Simulation summary

crystal & space group & case & functional & remark & result & observed \\
\hline
Sb$_2$SeTe$_2$ & No. 160 & 2D form, 2 layers thick & PBE+D3(BJ) & - & cleavage energy E$_{cl}$ 0.50 J/m² & - \\
TiSBr & No. 156 & double counting: following, kelvin: 600 & PBEsol+DMFT at 600 K, paramagnetic & - & DMFT-calculated electronic gap of the paramagnet 0.0 eV; m*/m$_{DFT}$ from DMFT 1.7; DMFT electronic specific heat coefficient per formula unit 27.2 mJ/(mol K²); largest long-lived local moment along one axis in paramagnetic DMFT 0.6 μB; largest instantaneous local magnetic moment along one axis from DMFT 1.53 μB & - \\
Y$_2$SnTe$_3$ & No. 115 & - & HSEsol & - & formation energy -1.34 eV per atom & - \\
In$_2$Pb$_4$Sn & No. 2 & - & r2SCAN+rVV10 & - & formation energy 0.04 eV per atom & - \\
HfNbN & No. 156 & - & MACE-MPA-0 (machine-learned potential) & - & bulk modulus K 207 GPa & - \\
defect chalcopyrite HgGa2Te4 & I-4 & - & HSE & - & theoretical minimum direct band gap 1.47 eV & - \\
Rb$_2$AgFeF$_6$ & No. 225 & - & r2SCAN+U & - & density 4.58 g cm⁻³; formation energy with respect to competing phases -16 meV atom⁻¹ & - \\
FeCo4Al3 & Im-3m & - & GGA-PBE & - & density 6.69 g cm⁻³; formation energy with respect to competing phases 21 meV atom⁻¹; cohesive energy 4.87 eV per atom; D(E$_F$) 0.43 per eV per atom & - \\
wurtzite MgO & - & - & GW (G0W0@PBEsol) & - & theoretical minimum vertical band gap 5.686 eV & MgO (rock-salt, Fm-3m): band gap = 7.8 eV (approximate) \\
Tl$_2$CN$_2$ & No. 164 & - & r2SCAN+rVV10 & - & average volume per atom 20.6 Å³ per atom & - \\
HfTi2CN2 & P3m1 & - & PET-MAD-S 1.6 (machine-learned potential) & - & lowest optical phonon frequency at Γ (imaginary shown as negative) 138.1 cm⁻¹ & - \\
InCu$_7$O$_4$ & No. 10 & (100) plane strained biaxially by +3%, remaining dimensions unchanged & r²SCAN & doubtful & hole conductivity effective mass (directional harmonic mean) 1.168 m_0 & - \\
EuSr2WO6 & P21/c & - & PBE+U & - & formation energy -2.99 eV per atom & - \\
RbSe$_3$Cl & No. 160 & - & HSE06@PBE & - & theoretical minimum vertical band gap 2.096 eV & - \\
Hf$_2$TcH & No. 119 & - & isotropic Eliashberg theory in PBEsol & - & superconducting transition temperature from isotropic Eliashberg theory 0.8 K & - \\
Rb2Cd2Si2O7 & P-31m & - & r²SCAN & - & average effective mass of the heavier carrier 2.25 m_0; average effective mass m* of the heavier charge carrier relative to that of the lighter one 5.48 & - \\
Heusler PrAu₂In & - & - & r²SCAN & - & average volume per atom 22.6 Å³ per atom & volume = 21.95 Å³/atom (diffraction) \\
δ1-MoN & - & - & GGA-PBE & - & theoretical energy band gap 0.00 eV & MoN (hexagonal, ordered, P63mc): band gap = 0 eV (a metal, no gap) \\
HgHfF$_6$ & No. 148 & - & r²SCAN & - & average volume per atom 16.3 Å³ per atom & - \\
LuVMo$_2$ & No. 10 & - & GGA-PBE & - & theoretical energy band gap 0.00 eV & - \\
CsCr2F6 & Imma & - & r2SCAN+U+rVV10 & the magnetic order is undecided & largest site-resolved magnetic moment 3.08 μB; spontaneous magnetization 0.58 T; lowest energy among non-FM spin configurations, referenced to FM 1 meV per magnetic atom & - \\
1T-PdSe$_2$ & - & - & r²SCAN & - & formation energy with respect to competing phases 17 meV atom⁻¹; D(E$_F$) 0.39 per eV per atom & - \\
TlCuHfSe$_3$ & No. 63 & - & r²SCAN & - & electronic contribution to the dielectric constant 10.84 & - \\
K$_5$BeO$_3$I & No. 46 & - & the learned potential PET-MAD, at its own relaxed structure and not DFT's & - & MLIP formation energy -1.704 eV per atom; energy above competing phases from a machine-learned potential 62 meV atom⁻¹ & - \\
Ba$_9$Sr$_{40}$Zn$_{26}$ & No. 10 & - & r²SCAN & the magnetic order is undecided & largest site-resolved magnetic moment 0.11 μB; spontaneous magnetization 0.01 T; spin polarization ratio at the Fermi energy (absolute value) 3 % & - \\
AlBNAs & No. 160 & (0001) plane strained biaxially by -1% & GGA-PBEsol & - & θ$_D$ from the mean sound velocity 704.6 K & - \\
NbRuRhAl & No. 99 & - & r2SCAN+rVV10 & - & average DOS within approximately ±0.2 eV of the Fermi level 0.596 states/eV per atom; mean carrier speed at the Fermi energy 4.317 10⁵ m/s & - \\
rock-salt SrS & Fm-3m & - & GGA-PBEsol & - & average volume per atom 26.7 Å³ per atom & volume = 27.26 Å³/atom (diffraction) \\
TaRuRhAl & No. 99 & - & PET-OMat-S (machine-learned potential) & - & average volume per atom 14.8 Å³ per atom & - \\
Zn$_3$TeO$_6$ & No. 146 & - & r²SCAN & - & static relative permittivity ε$_s$ entering the polaron model 15.7 & - \\
ZrGa$_2$ & No. 74 & - & r²SCAN & - & ρ$_{ph}$(300 K) along the best-conducting direction (r2SCAN) 18.18 μΩ-cm; resistivity ratio of the least conductive to the most conductive direction at the r2SCAN level 1.27; r2SCAN electron-phonon resistivity at 77 K in the Ziman approximation 2.90 μΩ-cm; temperature coefficient of the phonon-limited resistivity at 300 K in r2SCAN 0.366 % per K; electron transport lifetime τ$_{tr}$ at 300 K (Drude model, r2SCAN) 32.2 fs; plasma energy ħω_p (r2SCAN) 2.75 eV & - \\
ZnO (10$\bar{1}$0) surface & - & 8.5 Å slab & PBE0@PBE & - & surface ionization potential 7.77 eV & surface ionisation energy = 7.82 eV ((10-10) face) \\